Calculated properties

r²SCAN gives Ag2Ga8Al intermetallic (C2/m) an energy above the convex hull of 103 meV/atom, a cohesive energy of the solid of 2.83 eV per atom, a N(E_F) of 0.30 per eV per atom, a band value of the electronic specific heat coefficient of 7.8 mJ/(mol K²) and a density ρ of 6.36 g/cm^3. r²SCAN predicts that Mg14ZnAl intermetallic (P4/mmm) has an energy above the convex hull of 33 meV/atom, a cohesive energy of the solid of 1.80 eV per atom, a N(E_F) of 0.36 per eV per atom, a band value of the electronic specific heat coefficient of 13.4 mJ/(mol K²) and a density ρ of 2.09 g/cm^3. r2SCAN+rVV10 gives La4As3S (P2/c) an energy above the convex hull of 2 meV/atom, a cohesive energy of the solid of 5.67 eV per atom, a N(E_F) of 0.27 per eV per atom, a band value of the electronic specific heat coefficient of 5.04 mJ/(mol K²) and a density ρ of 5.94 g/cm^3. r²SCAN predicts that Hf6ZnSn2 intermetallic (P-62m) has an energy above the convex hull of 0.0 meV/atom, a cohesive energy of the solid of 5.46 eV per atom, a N(E_F) of 0.69 per eV per atom, a band value of the electronic specific heat coefficient of 14.76 mJ/(mol K²), a density ρ of 11.94 g/cm^3 and a heat of formation with spin-orbit effects included of -0.331 eV per atom. r²SCAN predicts that LaAuZnAl2 intermetallic (I-4m2) has an energy above the convex hull of 64 meV/atom, a cohesive energy of the solid of 3.82 eV per atom, a N(E_F) of 0.36 per eV per atom, a band value of the electronic specific heat coefficient of 4.20 mJ/(mol K²), a density ρ of 7.35 g/cm^3 and a heat of formation with spin-orbit effects included of -0.632 eV per atom. r²SCAN predicts that Ta5Mn3 (P4/mmm) has an energy above the convex hull of 13 meV/atom, a cohesive energy of the solid of 6.27 eV per atom, a N(E_F) of 0.30 per eV per atom, a band value of the electronic specific heat coefficient of 5.60 mJ/(mol K²), a density ρ of 14.65 g/cm^3 and a heat of formation with spin-orbit effects included of -0.100 eV per atom. r²SCAN gives YMgAg2 (Fm-3m) an energy above the convex hull of 0.0 meV/atom, a cohesive energy of the solid of 3.19 eV per atom, a N(E_F) of 0.65 per eV per atom, a band value of the electronic specific heat coefficient of 6.16 mJ/(mol K²) and a density ρ of 6.47 g/cm^3. r²SCAN gives BiZr2O2 (bismuth zirconium oxide) (I4/mmm) an energy above the convex hull of 67 meV/atom, a cohesive energy of the solid of 6.24 eV per atom, a N(E_F) of 0.30 per eV per atom, a band value of the electronic specific heat coefficient of 3.55 mJ/(mol K²), a density ρ of 8.63 g/cm^3 and a heat of formation with spin-orbit effects included of -2.355 eV per atom. r²SCAN predicts that SrNiIrAs2 (I-4m2) has an energy above the convex hull of 67 meV/atom, a cohesive energy of the solid of 4.53 eV per atom, a N(E_F) of 0.56 per eV per atom, a band value of the electronic specific heat coefficient of 6.65 mJ/(mol K²), a density ρ of 8.36 g/cm^3 and a heat of formation with spin-orbit effects included of -0.659 eV per atom. r²SCAN gives La2YC6 (lanthanum yttrium carbide) (C2/m) an energy above the convex hull of 28 meV/atom, a cohesive energy of the solid of 6.74 eV per atom, a N(E_F) of 0.30 per eV per atom, a band value of the electronic specific heat coefficient of 6.48 mJ/(mol K²) and a density ρ of 5.06 g/cm^3. r²SCAN gives Mg3Pd2Zn4 intermetallic (C2/m) an energy above the convex hull of 56 meV/atom, a cohesive energy of the solid of 2.53 eV per atom, a N(E_F) of 0.26 per eV per atom, a band value of the electronic specific heat coefficient of 5.58 mJ/(mol K²) and a density ρ of 6.24 g/cm^3. r²SCAN gives ScCoSn3 intermetallic (Cmmm) an energy above the convex hull of 142 meV/atom, a cohesive energy of the solid of 3.85 eV per atom, a N(E_F) of 0.49 per eV per atom, a band value of the electronic specific heat coefficient of 5.85 mJ/(mol K²), a density ρ of 6.90 g/cm^3 and a heat of formation with spin-orbit effects included of -0.145 eV per atom. r²SCAN gives Sc6Fe2Ga (Immm) an energy above the convex hull of 54 meV/atom, a cohesive energy of the solid of 4.22 eV per atom, a N(E_F) of 0.78 per eV per atom, a band value of the electronic specific heat coefficient of 16.56 mJ/(mol K²) and a density ρ of 4.14 g/cm^3. r²SCAN gives Nowotny chimney-ladder Rh17Ge22 an energy above the convex hull of 14 meV/atom, a cohesive energy of the solid of 5.03 eV per atom, a N(E_F) of 0.39 per eV per atom, a band value of the electronic specific heat coefficient of 36.3 mJ/(mol K²) and a density ρ of 8.92 g/cm^3. r²SCAN predicts that Hf5Ir3 (P63/mcm) has an energy above the convex hull of 18 meV/atom, a cohesive energy of the solid of 7.50 eV per atom, a N(E_F) of 0.87 per eV per atom, a band value of the electronic specific heat coefficient of 16.48 mJ/(mol K²), a density ρ of 16.24 g/cm^3 and a heat of formation with spin-orbit effects included of -0.867 eV per atom. r²SCAN gives Mg8Ir4B (magnesium iridium boride) (Fd-3m) an energy above the convex hull of 15 meV/atom, a cohesive energy of the solid of 4.14 eV per atom, a N(E_F) of 0.36 per eV per atom, a band value of the electronic specific heat coefficient of 11.0 mJ/(mol K²), a density ρ of 7.20 g/cm^3 and a heat of formation with spin-orbit effects included of -0.397 eV per atom. r²SCAN predicts that SrNiIrCu intermetallic (R3m) has an energy above the convex hull of 42 meV/atom, a cohesive energy of the solid of 4.51 eV per atom, a N(E_F) of 0.43 per eV per atom, a band value of the electronic specific heat coefficient of 4.08 mJ/(mol K²), a density ρ of 8.56 g/cm^3 and a heat of formation with spin-orbit effects included of -0.144 eV per atom. r²SCAN gives SrPt2Zn2 intermetallic (I4/mmm) an energy above the convex hull of 72 meV/atom, a cohesive energy of the solid of 3.91 eV per atom, a N(E_F) of 0.34 per eV per atom, a band value of the electronic specific heat coefficient of 4.00 mJ/(mol K²), a density ρ of 10.55 g/cm^3 and a heat of formation with spin-orbit effects included of -0.661 eV per atom. r²SCAN predicts that Sc6Pt2C (scandium platinum carbide) (P2_1/c) has an energy above the convex hull of 23 meV/atom, a cohesive energy of the solid of 5.66 eV per atom, a N(E_F) of 0.88 per eV per atom, a band value of the electronic specific heat coefficient of 18.54 mJ/(mol K²), a density ρ of 6.39 g/cm^3 and a heat of formation with spin-orbit effects included of -0.869 eV per atom. r²SCAN predicts that LuZrGe4 (Amm2) has an energy above the convex hull of 0.0 meV/atom, a cohesive energy of the solid of 4.87 eV per atom, a N(E_F) of 0.27 per eV per atom, a band value of the electronic specific heat coefficient of 3.78 mJ/(mol K²) and a density ρ of 8.08 g/cm^3. r²SCAN predicts that Pd8BiSe2 (palladium bismuth selenide) (P-1) has an energy above the convex hull of 56 meV/atom, a cohesive energy of the solid of 3.85 eV per atom, a N(E_F) of 0.45 per eV per atom, a band value of the electronic specific heat coefficient of 11.7 mJ/(mol K²), a density ρ of 10.87 g/cm^3 and a heat of formation with spin-orbit effects included of -0.176 eV per atom. r²SCAN gives Zr4AlSi (zirconium aluminum silicide) (P4/mcc) an energy above the convex hull of 24 meV/atom, a cohesive energy of the solid of 5.76 eV per atom, a N(E_F) of 0.73 per eV per atom, a band value of the electronic specific heat coefficient of 10.38 mJ/(mol K²) and a density ρ of 5.76 g/cm^3. r²SCAN gives TaNbFe2 (P4/mmm) an energy above the convex hull of 71 meV/atom, a cohesive energy of the solid of 5.92 eV per atom, a N(E_F) of 0.69 per eV per atom, a band value of the electronic specific heat coefficient of 6.48 mJ/(mol K²), a density ρ of 11.07 g/cm^3 and a heat of formation with spin-orbit effects included of 0.000 eV per atom. r²SCAN gives Sc5PdAl4 intermetallic (P4/mmm) an energy above the convex hull of 19 meV/atom, a cohesive energy of the solid of 4.42 eV per atom, a N(E_F) of 0.38 per eV per atom, a band value of the electronic specific heat coefficient of 9.0 mJ/(mol K²) and a density ρ of 3.85 g/cm^3. r²SCAN predicts that CaPd2As2 (calcium palladium arsenide) (I4/mmm) has an energy above the convex hull of 15 meV/atom, a cohesive energy of the solid of 4.00 eV per atom, a N(E_F) of 0.35 per eV per atom, a band value of the electronic specific heat coefficient of 4.15 mJ/(mol K²) and a density ρ of 7.07 g/cm^3. As measured, it has a Sommerfeld coefficient of 6.5 mJ/(mol K²) (from 0.45 to 4.5 K, from the normal-state heat capacity, on a single crystal). r²SCAN gives Y3Mg3PdCuZn (P-6) an energy above the convex hull of 3 meV/atom, a cohesive energy of the solid of 3.40 eV per atom, a N(E_F) of 0.76 per eV per atom, a band value of the electronic specific heat coefficient of 16.11 mJ/(mol K²) and a density ρ of 4.85 g/cm^3. r²SCAN gives YHf2N3 (yttrium hafnium nitride) (Immm) an energy above the convex hull of 51 meV/atom, a cohesive energy of the solid of 7.11 eV per atom, a N(E_F) of 0.24 per eV per atom, a band value of the electronic specific heat coefficient of 3.48 mJ/(mol K²), a density ρ of 10.87 g/cm^3 and a heat of formation with spin-orbit effects included of -1.903 eV per atom. r²SCAN predicts that Li3CmAs2 (P-3m1) has an energy above the convex hull of 0.0 meV/atom, a cohesive energy of the solid of 3.47 eV per atom, a N(E_F) of 0.011 per eV per atom, a band value of the electronic specific heat coefficient of 0.04 ×10⁻⁴ k_B/K per atom, a density ρ of 6.41 g/cm^3 and a net magnetic moment of 7 μB per formula unit. r²SCAN predicts that Heusler Ru2NbGa (Fm-3m) has an energy above the convex hull of 0.0 meV/atom, a cohesive energy of the solid of 6.05 eV per atom, a N(E_F) of 0.04 per eV per atom, a band value of the electronic specific heat coefficient of 0.40 mJ/(mol K²) and a density ρ of 10.38 g/cm^3. r²SCAN gives Sc4AuAlC2 (scandium gold aluminum carbide) (P-6m2) an energy above the convex hull of 101 meV/atom, a cohesive energy of the solid of 5.41 eV per atom, a N(E_F) of 0.46 per eV per atom, a band value of the electronic specific heat coefficient of 8.56 mJ/(mol K²), a density ρ of 5.17 g/cm^3 and a heat of formation with spin-orbit effects included of -0.615 eV per atom. r²SCAN gives CoNi7 intermetallic (P-6m2) an energy above the convex hull of 46 meV/atom, a cohesive energy of the solid of 4.62 eV per atom, a N(E_F) of 1.56 per eV per atom, a band value of the electronic specific heat coefficient of 29.44 mJ/(mol K²) and a density ρ of 9.24 g/cm^3. r²SCAN gives GdCo9Si4 (gadolinium cobalt silicide) (I4/mcm) an energy above the convex hull of 5 meV/atom, a cohesive energy of the solid of 5.05 eV per atom, a N(E_F) of 0.36 per eV per atom, a band value of the electronic specific heat coefficient of 11.8 mJ/(mol K²) and a density ρ of 7.85 g/cm^3.